In the lab, unstrained ZrSiS (tetragonal PbFCl-type, P4/nmm) shows a highest zone-centre phonon of 347 cm⁻¹ (single crystal, 300 K, Raman spectroscopy). At the PET-OMat-S+D3(BJ) (machine-learned potential) level, zirconium silicon sulfide (P4/nmm, tetragonal) ((110) biaxial strain, ε = -2%) (remark: without LO-TO splitting) shows a maximum zone-center phonon frequency (no LO-TO splitting) of 403 cm-1.
According to r²SCAN+rVV10, BaYAlS4 (P21/m) (remark: has imaginary modes; without LO-TO splitting) has a maximum zone-center phonon frequency (no LO-TO splitting) of 503 cm-1.
At the PET-MAD-S 1.6+D3(BJ) (machine-learned potential) level, CdHg$_5$S$_4$Te$_2$ (P3m1, trigonal) (+2% uniaxial strain parallel to [11$\bar{2}$0]) (remark: without LO-TO splitting) shows a maximum zone-center phonon frequency (no LO-TO splitting) of 279 cm-1.
According to r²SCAN, cobalt sulfarsenide (Pmn2$_1$, orthorhombic) (remark: without LO-TO splitting) has a maximum zone-center phonon frequency (no LO-TO splitting) of 390 cm-1.
At the PBEsol level, TaPd2Pt (P4/mmm) (on the lattice of VPd2Pt) (remark: without LO-TO splitting) shows a maximum zone-center phonon frequency (no LO-TO splitting) of 234 cm-1.
According to PBEsol, Ga$_3$Al$_2$P$_4$Sb (R3m, rhombohedral) (remark: without LO-TO splitting) has a maximum zone-center phonon frequency (no LO-TO splitting) of 437 cm-1.
According to r²SCAN+rVV10, Rb6O2Se (P31m) (remark: without LO-TO splitting) has a maximum zone-center phonon frequency (no LO-TO splitting) of 269 cm-1.
According to PET-OMat-S (machine-learned potential), AgAuSn8 (C222) (-1% biaxial strain in the (100) plane) (remark: without LO-TO splitting) has a maximum zone-center phonon frequency (no LO-TO splitting) of 135 cm-1.
At the r²SCAN level, potassium neodymium tetraphosphate (P2$_1$, monoclinic) (remark: without LO-TO splitting) shows a maximum zone-center phonon frequency (no LO-TO splitting) of 1328 cm-1.
According to PBEsol, MgLa2Zn3 (P4/mmm) (remark: without LO-TO splitting) has a maximum zone-center phonon frequency (no LO-TO splitting) of 205 cm-1.
According to PET-OMAD-S+D3(BJ) (machine-learned potential), C$_{31}$H$_{16}$Br$_2$N$_9$ (P$\bar{1}$, triclinic) (under 3 GPa pressure) (remark: without LO-TO splitting) has a maximum zone-center phonon frequency (no LO-TO splitting) of 3162 cm-1.
According to HSE06, monoclinic silver carbonate ((010) biaxial strain, ε = +1.5%) (remark: without LO-TO splitting) has a maximum zone-center phonon frequency (no LO-TO splitting) of 1558 cm-1.
At the r²SCAN level, Ba3NiON2 (P4/mmm) (remark: without LO-TO splitting) shows a maximum zone-center phonon frequency (no LO-TO splitting) of 745 cm-1.
At the PET-OMat-S (machine-learned potential) level, Co$_3$Pt$_3$Ni$_2$ (Immm, orthorhombic) (remark: without LO-TO splitting) shows a maximum zone-center phonon frequency (no LO-TO splitting) of 230 cm-1.
According to MACE-MPA-0 (machine-learned potential), MgTaCu2 (P4/mmm) (on the lattice of MgTaRu2) (remark: without LO-TO splitting) has a maximum zone-center phonon frequency (no LO-TO splitting) of 234 cm-1.
According to B3LYP, CsAlSe3 (Cc) (+0.8% biaxial strain in the (001) plane) (remark: without LO-TO splitting) has a maximum zone-center phonon frequency (no LO-TO splitting) of 391 cm-1.